Ba2Ca(BO3)2 in C2/m by r²SCAN => G 38 GPa, E-modulus 99 GPa
Os1 Sm3 in Pnma by r²SCAN => G 24.3 GPa, E-modulus 64.1 GPa, Poisson's ratio ν 0.32, ρ 9.42 g/cm³, bulk modulus of elasticity 58.4 GPa, universal anisotropic index 0.36
orthorhombic perovskite sodium trifluorozincate by r²SCAN => G 35.0 GPa, E-modulus 91.6 GPa, Poisson's ratio ν 0.31, ρ 4.18 g/cm³, bulk modulus of elasticity 78.5 GPa, universal anisotropic index 0.12; vs experiment: bulk modulus 64.98 GPa (powder, synchrotron X-ray diffraction in a diamond anvil cell)
Ga1 Ge5 Mg1 Mn6 in Cm by r²SCAN => G 60.6 GPa, E-modulus 145 GPa, Poisson's ratio ν 0.19, ρ 6.66 g/cm³, bulk modulus of elasticity 75.1 GPa, universal anisotropic index 0.19
Ti2Ta5 in I4/mmm by r²SCAN => G 50.3 GPa, E-modulus 137 GPa, Poisson's ratio ν 0.36, ρ 13.2 g/cm³, bulk modulus of elasticity 162 GPa, universal anisotropic index 0.13
Nb9MoO25 in C2 by r2SCAN+U => G 67.1 GPa, E-modulus 177 GPa, Poisson's ratio ν 0.32, ρ 4.58 g/cm³, bulk modulus of elasticity 159 GPa, universal anisotropic index 1.1
wurtzite lanthanum mononitride in P63mc by r²SCAN => G 21.0 GPa, E-modulus 58.3 GPa, Poisson's ratio ν 0.39, ρ 5.79 g/cm³, bulk modulus of elasticity 81.1 GPa, universal anisotropic index 2.1; vs experiment: LaN (Fm-3m): density 6.85 g/cm³; LaN (rocksalt (B1), Fm-3m): bulk modulus 135 GPa (powder, 300 K, high-pressure XRD)
K2Zn4Mn2Si4O15 in Imm2 by r2SCAN+U => G 34.1 GPa, E-modulus 92.3 GPa, Poisson's ratio ν 0.35, ρ 3.60 g/cm³, bulk modulus of elasticity 105 GPa, universal anisotropic index 0.53
Co1 Ru1 Si2 Sr1 in I-4m2 by r²SCAN => G 67.6 GPa, E-modulus 159 GPa, Poisson's ratio ν 0.18, ρ 5.78 g/cm³, bulk modulus of elasticity 71.6 GPa, universal anisotropic index 1.1
η-W4Co2C by r²SCAN => G 159 GPa, E-modulus 410 GPa, Poisson's ratio ν 0.29, ρ 16.1 g/cm³, bulk modulus of elasticity 325 GPa, universal anisotropic index 0.01
N10 Sc5 Zr4 in C2/m by r²SCAN => G 151 GPa, E-modulus 367 GPa
Cr2 I1 O4 P1 in P21/c by r2SCAN+U => G 38.7 GPa, E-modulus 101 GPa, Poisson's ratio ν 0.31, ρ 4.38 g/cm³, bulk modulus of elasticity 83.1 GPa, universal anisotropic index 1.8